Calculated properties

compound  symmetry  system  functional  remark  result  experimental value
tetragonal CoFeSb$_{2}$Zr$_{2}$  P$\bar{4}$m2  -  r²SCAN  -  density 7.84 g/cm³; energy above competing phases 61 meV/atom; cohesive energy 4.90 eV/atom; states at Fermi level 0.30 per eV per atom  -
orthorhombic C$_{3}$Ge$_{2}$Si  Cmc2$_{1}$  -  r²SCAN  -  electronic permittivity 7.27; lowest optical vibration at Γ 177 cm⁻¹; highest vibration at Γ, with the longitudinal shift 889 cm⁻¹; polar coupling factor 1/ε∞ − 1/ε0 0.0414  -
monoclinic Cl$_{2}$NbS$_{2}$  C2/c  -  r2SCAN+rVV10  -  density 3.41 g/cm³; energy above competing phases -49 meV/atom; cohesive energy 4.39 eV/atom  Cl2NbS2 (monoclinic, C2/m): density = 3.45 g/cm³ (X-ray density)
trigonal F$_{6}$Fe$_{2}$Na  P$\bar{3}$1c  -  r2SCAN+U  the magnetic order is undecided  net moment 0.00 μB per atom  -
Nb2TiC3  Immm  -  PET-OMAD-S (machine-learned potential)  -  bulk modulus 261 GPa  -
cubic Be$_{2}$F$_{5}$Tl  P4$_{1}$32  -  r²SCAN  -  volume 14.3 Å³ per atom  Be2F5Tl (P2/c): volume = 14.79 Å³/atom (diffraction)
CaIn2Sn  P4/mmm  -  PBEsol, harmonic  -  lowest optical phonon at Γ (negative if imaginary) by PBEsol 70 cm⁻¹; highest phonon at Γ without the LO shift by PBEsol 189 cm⁻¹; lowest phonon among the waves that double the cell (negative if imaginary) by PBEsol -8 cm⁻¹; top of the phonon spectrum by PBEsol 195 cm⁻¹  -
tetragonal CuNi$_{5}$P  P4/mmm  double counting: fixed, kelvin: 600  PBEsol+DMFT at 600 K with a fixed double counting, paramagnetic  -  paramagnet's gap by DMFT 0.0 eV; mass enhancement by DMFT 1.5; electronic heat capacity coefficient γ by DMFT, per formula unit 16.3 mJ/(mol K²); paramagnet's largest lasting local moment along one axis by DMFT 0.2 μB; largest instantaneous local moment along one axis by DMFT 1.01 μB  -
ZrNI  R-3m  -  HSE06  -  computed least direct gap 2.75 eV; computed band gap with spin-orbit coupling 1.07 eV  -
trigonal KNi$_{3}$Se$_{6}$  P$\bar{3}$1m  -  r2SCAN+rVV10  -  density 4.62 g/cm³; energy above competing phases 39 meV/atom; cohesive energy 3.66 eV/atom; states at Fermi level 0.42 per eV per atom  -
LiY3SiSe7  P63  -  r2SCAN+rVV10  -  computed band gap 2.34 eV  -
SnIBr  Pnma  -  r2SCAN+rVV10  -  lowest optical vibration at Γ 27 cm⁻¹; highest vibration at Γ, with the longitudinal shift 179 cm⁻¹  -
hexagonal LaNiSb  P6$_{3}$/mmc  -  r2SCAN+rVV10  -  volume 23.5 Å³ per atom  -
NbW3S7Se  Pm  +1% uniaxial strain along [100]  PBE+D3(BJ)  -  longest distance from Se to its first shell of neighbours 2.545 Å; mean transverse strain -0.153 %  -
tetragonal Cu$_{3}$O$_{2}$  I$\bar{4}$2d  -  r²SCAN  -  density 5.41 g/cm³; cohesive energy 3.90 eV/atom  -
C15 ZrMo2  Fd-3m  (111) surface  PBE  -  surface energy 2.69 J/m²  -
tetragonal C$_{2}$TaZr  P4/mmm  -  r²SCAN  -  resistivity from phonons at 300 K (in the basal plane) 22.86 μΩ cm; resistivity from phonons at 300 K (along c) 16.63 μΩ cm; electron-phonon coupling constant λ 0.722; electrons' mean free path at 300 K 5.446 nm  -
rhombohedral Hg$_{2}$S$_{8}$Sn$_{3}$  R$\bar{3}$m  -  r2SCAN+rVV10  -  net moment 0.00 μB per atom  -
orthorhombic osmium diboride  Pmmn  (010) plane strained biaxially by +2.4%  PBEsol  -  volume 9.3 Å³ per atom  unstrained OsB2 (Pmmn): volume = 9.14 Å³/atom (diffraction)
rhombohedral F$_{6}$RaSi  R$\bar{3}$m  -  HSE06  -  volume 14.1 Å³ per atom  -
cubic NSc$_{3}$Tl  Pm$\bar{3}$m  -  PBE  -  density 6.56 g/cm³; cohesive energy 4.99 eV/atom; states at Fermi level 0.48 per eV per atom  -
Li2IrF  R-3m  -  PBEsol  -  phonon-limited resistivity at 300 K along the best direction 9.58 μΩ cm; ratio of the highest to the lowest resistivity by direction 1268.5; phonon-limited resistivity at 77 K by Ziman's formula 2.45 μΩ cm; rise of the phonon-limited resistivity with temperature at 300 K 0.36 % per K; Drude lifetime of the electrons at 300 K 10.8 fs; plasma energy in PBEsol 5.62 eV  -
cubic O$_{6}$Se$_{2}$Ti  Pa$\bar{3}$  -  HSE06  -  net moment 0.00 μB per atom  -
rhombohedral zinc silicon nitride  R3m  (11$\bar{2}$0) plane strained biaxially by +3%  PBEsol  -  shear modulus (Hill average) 89.31 GPa; Young's modulus (Hill average) 221.6 GPa; energy relative to the unstrained cell 19.82 meV/atom; mean in-plane stress, positive in tension 10.23 GPa; Poisson's ratio (Hill average) 0.240  -